Computed values

ScVO4 (I41/amd), on the lattice of DyVO4 by HSE03 → computed E<sub>g</sub> 3.79 eV; vs experiment: unstrained ScVO4 (I41/amd): optical gap = 3.49 eV (77 K, lowest band of the luminescence excitation spectrum)
ZrTiAg (I4mm), +2% axial strain in the [100] direction by DFT-PBEsol → lowest Γ-point phonon frequency excluding acoustic modes (imaginary reported as negative) 125.8 cm-1
AgGaSe2O8 (C2/m), -3% biaxial strain in the (001) plane by DFT (r2SCAN) → static k value 9.0
CaMgAu (P-62m) by DFT (r2SCAN) → width of the hyperbolic region 0.00 eV, average imaginary part of the interband relative permittivity (800–2500 nm) 35
ScMgAl (P63/mmc) by DFT (r2SCAN) → ε″ (interband, 0.5 eV) 36, ε″ (interband, 0.75 eV) 29, ε″ (interband, 1 eV) 27, ε″ (interband, 1.25 eV) 33, ε″ (interband, 1.5 eV) 29, ε″ (interband, 2 eV) 23
KTlTeCl6 (P-31c) by r2SCAN+rVV10 → zz component of the Te electric-field-gradient tensor in its principal axis system 0.52 ×10²¹ V/m², (V<sub>xx</sub> − V<sub>yy</sub>)/V<sub>zz</sub> at the Te site 0.00, zz component of the Cl electric-field-gradient tensor in its principal axis system 17.3 ×10²¹ V/m², (V<sub>xx</sub> − V<sub>yy</sub>)/V<sub>zz</sub> at the Cl site 0.15, magnitude of e²qQ/h at the Cl site 34.1 MHz, highest-frequency Cl NQR line 17.1 MHz
YCu<sub>3</sub>Ti<sub>4</sub>O<sub>12</sub> (Im-3) by hybrid DFT (HSE06) → maximum absolute site-projected moment within Cu spheres 0.56 μB
MgInBi (F-43m), (110) surface, 7.4 Å film by hybrid DFT (HSE06) (remark: doubtful: it includes the strain energy of another functional's geometry) → E<sub>surf</sub> 0.50 J m⁻²
SrBiBS<sub>4</sub> (P-1), neutral V<sub>Sr</sub> defect, periodic cell with 28 atoms by hybrid DFT (HSE06) → computed largest eigenvalue gap in the neighborhood of the Fermi level 2.372 eV, computed gap between the highest occupied and lowest unoccupied levels 2.372 eV
BaLa<sub>2</sub>PtO<sub>5</sub> (P4/mbm) by DFT (r2SCAN) → static k value 29.6
Ca2[B3O4(OH)4]Cl (P21/c) by DFT (r2SCAN) → effective hole mass 27° away from the [101] direction 6.7 m₀, hole effective mass along the b axis 11 m₀, effective hole mass m<sub>h</sub> parallel to [10−1] 19 m₀
SrAg<sub>2</sub>Te<sub>2</sub>(10-12) slab (P-3m1), Te termination above Ag by r2SCAN+rVV10 → E<sub>surf</sub> 0.41 J m⁻²
MoCrCoIr (Pmmm) by DFT (r2SCAN) → Curie temperature T<sub>C</sub> 970 K, mean-field ordering temperature 1170 K, Curie–Weiss temperature 311 K
Bi<sub>3</sub>Zr on an amorphous Al<sub>2</sub>O<sub>3</sub> substrate by DFT (r2SCAN) (remark: a learned potential made the glass) → metal work function after separation from the dielectric 4.035 eV, W<sub>sep</sub> (unrelaxed) 0.446 J m⁻²
Sr-celsian (strontium aluminosilicate) (C2/c) by DFT (r2SCAN) → mean atomic volume 13.5 A^3/atom
La<sub>3</sub>Ru<sub>7</sub> (P-1) by DFT (r2SCAN) (remark: the magnetic order is undecided) → largest site-resolved magnetic moment 0.44 μB, spontaneous magnetization 0.00 T, magnitude of the spin polarization at the Fermi level 0.00 %, min(E<sub>non</sub>-FM) − E<sub>FM</sub> -2 meV per magnetic atom
Sr<sub>3</sub>Fe<sub>2</sub>O<sub>5</sub>Cl<sub>2</sub> (I4/mmm) by r2SCAN+U → energy above the ground-state hull 0.0 meV atom⁻¹, volumetric mass density 4.67 g/cm^3
HfPdGe (P-62m) by DFT (r2SCAN) → perceptual lightness L* 74, colour parameter a* -2, CIELAB b* (+ yellow, − blue) 0.00, CIELAB chroma 2
Hf2PdAu6 (C2/m) by DFT (r2SCAN) → Drude plasma frequency 3.56 eV, rms electron group velocity at E<sub>F</sub> 4.77 ×10⁵ m/s, ρλ 21.0 ×10⁻¹⁶ Ω m², minimum unscreened plasma frequency 2.79 eV, ħω_p (max) 4.29 eV, product of bulk resistivity and mean free path (ρ<sub>0λ</sub>) along the optimal axis 16.4 ×10⁻¹⁶ Ω m²
Mg<sub>4</sub>SiGe<sub>3</sub>P<sub>2</sub>As<sub>6</sub> (P1), -0.75% axial strain in the [001] direction by DFT (r2SCAN) (remark: doubtful) → average electron effective mass 0.69 m₀
scheelite-type zirconium silicate, V<sub>Si</sub> defect by r2SCAN with HSE06 band edges (remark: further charges may be stable) → ε(+3/+2) − E<sub>v</sub> 0.63 eV, E<sub>c</sub> − ε(+3/+2) 5.35 eV, ε(+2/+1) − E<sub>v</sub> 1.33 eV, E<sub>c</sub> − ε(+2/+1) 4.65 eV, ε(+1/-1) − E<sub>v</sub> 1.85 eV, E<sub>c</sub> − ε(+1/-1) 4.13 eV
Ni<sub>2</sub>Al<sub>2</sub>GeSi (Pnma) by r2SCAN, from the optical spectrum → ħω_p (Drude) 5.91 eV
Y<sub>11</sub>Rh<sub>4</sub>Ga<sub>9</sub> (Cmmm) by DFT (r2SCAN) → computed E<sub>g</sub> 0.00 eV
BaNi<sub>2</sub>(PO<sub>4</sub>)<sub>2</sub> (R-3), calculated at 300 K by r2SCAN+U → κ-weighted median phonon group velocity for transport along the most conductive direction 2.3 km/s, τ<sub>median</sub> of heat carriers along the axis of largest κ 5.9 ps